Calculated properties

orthorhombic CoCrMo (Imma) / r2SCAN meta-GGA / main component V_zz of the EFG tensor at Mo 0.61 ×10²¹ V/m² / (V_xx − V_yy)/V_zz at the Mo site 0.05 / absolute value of eQV_zz/h at the molybdenum nucleus 0.322 MHz / highest zero-field quadrupole resonance frequency of the Mo nuclei 0.097 MHz / main component V_zz of the EFG tensor at Cr -1.87 ×10²¹ V/m² / (V_xx − V_yy)/V_zz at the Cr site 0.42
SrY2Te3 (P63/mmc) / r2SCAN meta-GGA / calculated bandgap 0.00 eV
hexagonal GaRhMg (P-62m) / r2SCAN meta-GGA / main component V_zz of the EFG tensor at Mg 0.92 ×10²¹ V/m² / (V_xx − V_yy)/V_zz at the Mg site 0.02 / absolute value of eQV_zz/h at the magnesium nucleus 4.41 MHz / highest zero-field quadrupole resonance frequency of the Mg nuclei 1.32 MHz / main component V_zz of the EFG tensor at Ga -2.98 ×10²¹ V/m² / (V_xx − V_yy)/V_zz at the Ga site 0.55
monoclinic Sn₂Be₂As₃P (C2), (001) facet, As termination above Sn, from the bulk band edges / HSE06 hybrid DFT / CBM depth below vacuum 3.49 eV
orthorhombic AuLa₂ (Immm) / DFT (PBEsol) / V/N 31.0 Å3/atom
tetragonal Sr₄As₂O (I4/mmm) / r2SCAN+rVV10 / mean force-constant self-term for Sr 82 N/m / mean force-constant self-term for As 67 N/m / mean force-constant self-term for O 112 N/m
SrPbSn2O6 (I-42m) / MN15-L / calculated bandgap 2.72 eV
tetragonal CuPt₃La₂Ge₄ (P-4m2) / r2SCAN meta-GGA / DOS(E_F) (with SOC) 0.45 per eV per atom
dolomite-type barium titanium borate, evaluated at temperature T = 300 K / r2SCAN meta-GGA / cubic anharmonic force as a percentage of the harmonic force at classical thermal displacements 14 / 100 × τ_4ph⁻¹/τ_total⁻¹ for heat-carrying modes 24 / percent of lattice heat conduction due to interband phonon tunneling 19
monoclinic Au₂CuFrS₂ (C2/m) / r2SCAN + spin-orbit coupling / r2SCAN band gap with spin-orbit coupling 1.41 eV
monoclinic Ag₂Pd₄La₃ (C2/m) / r2SCAN meta-GGA / V/N 23.0 Å3/atom
3C-carborundum (F-43m), (P(Si) + Hᵢ) complex / HSE06 hybrid DFT / E_bind for E_F at the VBM (positive = bound) -0.37 eV / E_bind for E_F at midgap (positive = bound) -0.37 eV / E_bind for E_F at the CBM (positive = bound) 0.41 eV / E_bind for neutral pair from neutral constituents (positive = bound) 1.38 eV
2H-MoS2 (P63/mmc), C on S's site next to F on S's site / HSE06 hybrid DFT / magnetic moment (q = 0) 1 μB / magnetic moment (q = -1) 0 μB / magnetic moment (q = -2) 1 μB
Cu3Au-type Ir₃Ti / r2SCAN meta-GGA / calculated bandgap 0.00 eV
orthorhombic TaLu₂LiO₆ (Pmn2₁) / r2SCAN meta-GGA / calculated density 8.25 g cm⁻³
EuCo2As2 (I4/mmm) / r2SCAN meta-GGA / shortest Co–As bond length 2.32 Å / shortest Eu–As bond length 3.19 Å
monoclinic UPb₂S₄I (C2/m) / r2SCAN+rVV10 / formation energy relative to the convex hull 40 meV per atom / atomisation energy per atom 4.29 eV per atom / calculated density 6.69 g cm⁻³ / formation energy per atom including spin-orbit coupling -0.991 eV per atom
monoclinic Rh₃Mg₂O₈ (C2/m), evaluated at temperature T = 300 K / r2SCAN meta-GGA / κ_lat 10 W/mK / lattice thermal conductivity κ_pure of isotopically pure material 10 W/mK / κ_ph with boundary scattering for 100 nm grains 7.1 W/mK / phonon thermal diffusivity 3.8 mm²/s / ρc_v 2.76 MJ/(m³ K) / mode-heat-capacity-weighted average anharmonic linewidth as a percentage of frequency 1.2
Zr₀.₆₇Ti₀.₃₃O₂ glass / r2SCAN+rVV10 (remark: a learned potential made the glass; this method failed its lab check; its conductivities tend to be low) / Allen–Feldman κ at 600 K 1.27 W/mK
TaVO5 (P21/c), N on O's site, site 4e at 0.2 0.25 0.37 / r2SCAN with HSE06 band edges / zero-phonon line for electron capture in charge state 0 1.92 eV / Franck-Condon shift d_FC for capture of an electron by a center of charge 0 1.10 eV / mean phonon energy ħω for electron capture at q = 0 71 meV / lower bound on the Huang–Rhys factor S for electron capture in charge state 0 15.5 / classical NMP barrier (e⁻ capture, initial charge state 0) 0.15 eV / emission maximum assuming radiative electron capture by a center of charge 0 0.82 eV
tetragonal FePt(100) deposited on rhombohedral LaAlO₃(10-14) / r2SCAN+rVV10 (remark: this method failed a lab check: work of separation) / work of separation W_sep 1.64 J m-2
tetragonal Pt₄PdRh₄ (I4/mmm) / r2SCAN meta-GGA / interband ε_2 at 3 eV 14 / interband ε_2 at 5 eV 4.4
BaSrGeSi3 (Pnma) / HSE06 hybrid DFT / calculated smallest direct gap 1.21 eV / calculated band-gap energy (incl. SOC) 1.10 eV
orthorhombic NiSb₂(101) deposited on cubic RbF(100) / r2SCAN+rVV10 / shortest nearest-neighbour distance across the interface 3.69 Å / interfacial dipole 0.42 eV
hexagonal PdScSi (P6₃/mmc), lattice parameters set to LaPdSi values / DFT (PBEsol) / ρλ along the c-axis 20.10 10⁻¹⁶ Ω m²
trirutile lithium hexafluorogermanate, Tm(Li) center / DD-RSH-CAM (remark: 4f levels left out) / (+2/0) charge transition level above the VBM 9.14 eV / (+2/0) charge transition level below the CBM 4.53 eV / (0/−2) charge transition level above the VBM 10.80 eV / (0/−2) charge transition level below the CBM 2.87 eV
I41md NbAs(103) on R-3c NdAlO3(11-20) / r2SCAN+rVV10 / shortest nearest-neighbour distance across the interface 2.07 Å / interfacial dipole 0.693 eV
tetragonal CuZr₂As₄ (P-4m2), (001) in-plane biaxial strain of +1.5% / r2SCAN+SOC / near-Fermi-level density of states (DOS, window half-width ≈ 0.2 eV) 0.218 states/eV per atom / E(ε) − E(0) 3.967 meV per atom / average in-plane stress (tensile positive) 2.320 GPa
orthorhombic AlEuH₅ (P2₁2₁2₁) / r2SCAN meta-GGA / magnetization M 1.00 μB/atom
Ti2Sn3O10 (Cmm2) / r2SCAN meta-GGA (remark: signs depend on the cell's orientation) / electro-optic tensor element r42 4.89 pm/V / electro-optic tensor element r51 -1.04 pm/V / electro-optic tensor element r23 -0.98 pm/V / electro-optic tensor element r13 0.34 pm/V / electro-optic tensor element r33 -0.30 pm/V
Mn5Si3-type Y₅Si₃, evaluated at temperature T = 600 K / r2SCAN meta-GGA / phonon frequency below which 50% of the heat is carried 48 cm^-1 / phonon frequency below which 90% of the heat is carried 123 cm^-1
orthorhombic cesium vanadium trioxide (Pbcm) / DFT (PBEsol) / V/N 19.0 Å3/atom [observed: volume = 19.11 Å³/atom (diffraction)]